{"formula": "ZrV2Ga4 (I4/mmm, Z = 2)", "source": "experimental", "unit cell volume [Å³]": 217.4}
{"formula": "EuMg2Bi2 (trigonal CaAl2Si2 type, P-3m1, 5 atoms per cell, diffraction)", "source": "experimental", "unit cell volume [Å³]": 155.2}
{"formula": "FeAl2O4 (cubic normal spinel, Fd-3m, 56 atoms per cell, 300 K, powder X-ray diffraction)", "source": "experimental", "unit cell volume [Å³]": 543}
{"formula": "SmFeO3 (Pnma, 20 atoms per cell, 295 K, powder XRD)", "source": "experimental", "unit cell volume [Å³]": 232.9}
{"formula": "S (C2/c, 8 atoms per cell, 163 K, diffraction)", "source": "experimental", "unit cell volume [Å³]": 202.5}
{"formula": "TaSi2 (P6222, 9 atoms per cell)", "source": "experimental", "unit cell volume [Å³]": 129.1}
{"formula": "COSCl2 (P21/c, Z = 4, 130 K, diffraction)", "source": "experimental", "unit cell volume [Å³]": 443.1}
{"formula": "Pu2O3 (β, hexagonal, P-3m1, 5 atoms per cell)", "source": "experimental", "unit cell volume [Å³]": 75.49}
{"formula": "Ce25Ni49P33 (P-6m2, 107 atoms per cell, diffraction)", "source": "experimental", "unit cell volume [Å³]": 1690}
{"formula": "BaF2 (Fm-3m, Z = 4, diffraction)", "source": "experimental", "unit cell volume [Å³]": 238.3}
{"formula": "K2AgAs3Se6 (P21/c, Z = 4, diffraction)", "source": "experimental", "unit cell volume [Å³]": 1339}
{"formula": "TiIr3 (AuCu3 type, Pm-3m, 4 atoms per cell)", "source": "experimental", "unit cell volume [Å³]": 56.84}
{"formula": "V (bcc, Im-3m, 2 atoms per cell)", "source": "experimental", "unit cell volume [Å³]": 27.74}
{"formula": "C5H8O2NF (P212121, Z = 4, 100 K, diffraction)", "source": "experimental", "unit cell volume [Å³]": 555.5}
{"formula": "BH7CN (P21/c, Z = 8, 100 K, diffraction)", "source": "experimental", "unit cell volume [Å³]": 666.3}
{"formula": "SiH9C3Cl (P21/m, 28 atoms per cell, 157 K, diffraction)", "source": "experimental", "unit cell volume [Å³]": 328.2}
{"formula": "NaAl11O17 (β alumina, P63/mmc, Z = 2, nonstoichiometric, 29% excess soda)", "source": "experimental", "unit cell volume [Å³]": 610.6}
{"formula": "Be2V (MgZn2 type (C14), P63/mmc, Z = 4, X-ray diffraction)", "source": "experimental", "unit cell volume [Å³]": 119.5}
{"formula": "TaSiIr (Pnma, Z = 4, diffraction)", "source": "experimental", "unit cell volume [Å³]": 175.6}
{"formula": "Ir3W (P63/mmc, Z = 2, diffraction)", "source": "experimental", "unit cell volume [Å³]": 114.8}
{"formula": "GdVO4 (I41/amd, 24 atoms per cell)", "source": "experimental", "unit cell volume [Å³]": 330.2}
{"formula": "Mn2SiSe4 (olivine, orthorhombic, Pnma, 28 atoms per cell, 300 K, powder XRD)", "source": "experimental", "unit cell volume [Å³]": 645.8}
{"formula": "Fe5Si3 (D8_8, P63/mcm, Z = 2)", "source": "experimental", "unit cell volume [Å³]": 186.7}
{"formula": "Sr3SmRhO6 (R-3c, hexagonal axes, 66 atoms per cell, powder X-ray diffraction)", "source": "experimental", "unit cell volume [Å³]": 952.1}